Computed values

WC gives Rb2VBr5 (No. 107) an electron spin polarization in an energy window around E_F of 100 % and a maximum atom-resolved spin moment of 1.828 μB.
DFT (r2SCAN) predicts that Mg2RuH4 (No. 63) (at T = 300 K) has a 50% thermal conductivity accumulation frequency of 75 1/cm and a 90% thermal conductivity accumulation frequency of 184 1/cm.
r2SCAN+rVV10 predicts that Ta5Ge3B (P63/mcm) has an elongation of the equilibrium morphology of 1.03, a flatness of the equilibrium crystal habit of 1, an area fraction of the dominant facet family in the Wulff shape of 36 %, a weighted surface energy of the Wulff shape of 2.39 J m-2, an energy of formation for a particle 5 nanometres in size of -0.245 eV atom⁻¹ and a sphericity of the Wulff shape of 0.97.
DFT (r2SCAN) predicts that Ru5CuGa6 (No. 71) has a L* (CIELAB colour) of 75, a redness (a*) of 1, a CIE b* of 4 and a chroma (C*_ab) of 5.
DFT (r2SCAN) predicts that SrMg6Y (No. 123) has a calculated E_g of 0.00 eV.
DFT (r2SCAN) gives Cu2HgSiSe3S (Cm) an elastic stiffness constant C11 of 109 GPa, an elastic stiffness constant C12 of 36.9 GPa, an elastic stiffness constant C13 of 58.3 GPa, an elastic stiffness constant C22 of 121 GPa, an elastic stiffness constant C23 of 57.6 GPa and an elastic stiffness constant C33 of 86.2 GPa.
r2SCAN+rVV10 predicts that Ta2Se (P4/nmm) has an energy of exfoliation of 34.3 meV Å⁻² and an exfoliation energy excluding the vdW contribution of 8.4 meV Å⁻².
hybrid DFT (HSE06) predicts that Y on Ca's site next to interstitial F in CaF2 (Fm-3m) has an E_b for (Y(Ca)–F(i))^{+} formed from Y(Ca)^{+} + F(i)^{0} (positive = bound) of 0.02 eV and an E_b for (Y(Ca)–F(i))^{0} formed from Y(Ca)^{+} + F(i)^{-} (positive = bound) of 0.61 eV.
DFT (r2SCAN) predicts that La2Si2O7 (No. 12) has an electric field gradient V_zz at La of 18.7 ×10²¹ V/m², an EFG asymmetry (La) of 0.51, an absolute value of eQV_zz/h at the lanthanum nucleus of 93.4 MHz, a highest zero-field quadrupole resonance frequency of the La nuclei of 19.5 MHz, an electric field gradient V_zz at Si of 2.24 ×10²¹ V/m² and an EFG asymmetry (Si) of 0.16.
As measured, La3Se4 (I-43d) has a volume of 26.56 Å³/atom (diffraction). DFT (r2SCAN) gives Th3P4-type La3Se4 a V/N of 26.9 Å3/atom.
r2SCAN+U predicts that CuCoGaF6 (No. 163) (remark: without LO-TO splitting) has a highest Γ-point phonon frequency of 498 1/cm.
r2SCAN+rVV10 predicts that K2RaCl4 (No. 63) has a calculated SOC-corrected minimum direct gap of 5.38 eV.
LC-ωPBE predicts that Sc2SeSCl2 (No. 25) (remark: doubtful: it includes the strain energy of another functional's geometry) has a ScSCl–ScSeCl mixing energy (Pmmn endmembers as reference) of 10.32 meV atom⁻¹.
DFT (r2SCAN) predicts that Li4Ca2MgSi2N6 (No. 12) has a ΔE_hull of 0.0 meV atom⁻¹, an E_coh of 4.49 eV atom⁻¹ and a density of 2.82 g/cc.
DFT (r2SCAN) gives Sr2MgIn3Ga4 (No. 115) an occupation n_4p per Ga atom of 2.5 and a centre of gravity of the occupied Ga 4p states with respect to the Fermi energy of -2.67 eV.
DFT (r2SCAN) predicts that Ca2Rh5Si4 (No. 69) has a distance between the nearest rhodium and silicon atoms of 2.34 Å and a distance between the nearest calcium and silicon atoms of 3.22 Å.
DFT (r2SCAN) predicts that a (010) slab of LuYO4 (thickness: approx. 7 Å, indexing: ordered cell, substitution: La for outermost Lu) has a calculated smallest valence-to-conduction band gap at the same k-point of 3.231 eV.
DFT (r2SCAN) predicts that Y2PtSi3 (Fmmm) has an elastic stiffness constant C11 of 273 GPa, an elastic stiffness constant C12 of 49.1 GPa, an elastic stiffness constant C13 of 99.7 GPa, an elastic stiffness constant C22 of 163 GPa, an elastic stiffness constant C23 of 49.9 GPa and an elastic stiffness constant C33 of 272 GPa.
DFT (r2SCAN) gives Na2Mo2O7 (No. 64) an electron effective mass along the a axis of 0.76 m₀.
DFT (r2SCAN) gives Sc2CoPd (No. 225) a 450 nm reflectance of 42 %, a 550 nm reflectance of 47 %, a 633 nm reflectance of 54 % and a 650 nm reflectance of 56 %.
r2SCAN+U gives Cs2CuHgF6 (I4/mmm) a calculated smallest direct band-gap energy E_g,dir of 3.05 eV and a calculated band gap including spin-orbit coupling of 2.49 eV.
DFT (r2SCAN) predicts that LaPd2AsP (No. 129) has a compression modulus of 124 GPa.
r2SCAN+rVV10 gives rhombohedral RhF3 (01-12) covered by orthorhombic Si2N2O (110) a work of separation (WoS) of 2.10 J m-2, a shortest film–substrate distance of 1.75 Å and an interface dipole potential step ΔV of -1.30 eV.
hybrid DFT (HSE06) predicts that Zr substituting for Cu in Cu2ZnSnS4 (I-42m) (1 in 10) has a calculated largest energy gap near the Fermi level of 0.714 eV and a calculated electronic gap between occupied and empty levels of 0.000 eV.